Simulation summary

AlCuGeSe4 (I-4, tetragonal) by r²SCAN -> m_e* 0.40 m₀
Bi3Te4 (R-3m) by r²SCAN+rVV10 -> crystallographic density D_x 7.83 g/cc, formation energy with respect to competing phases 71 meV per atom, E_coh 2.71 eV per atom, DOS(E_F) 0.47 per eV per atom
AuPdCa2 (P21/m, monoclinic) by r²SCAN -> L* (CIELAB colour) 79, redness (a*) 1, CIELAB b* 8, C* 8
Cu2Na2TeO6 (C2/m, monoclinic) by r²SCAN+U -> V/N 12.2 Å3/atom [measured: volume = 12.23 Å³/atom (200 K, diffraction)]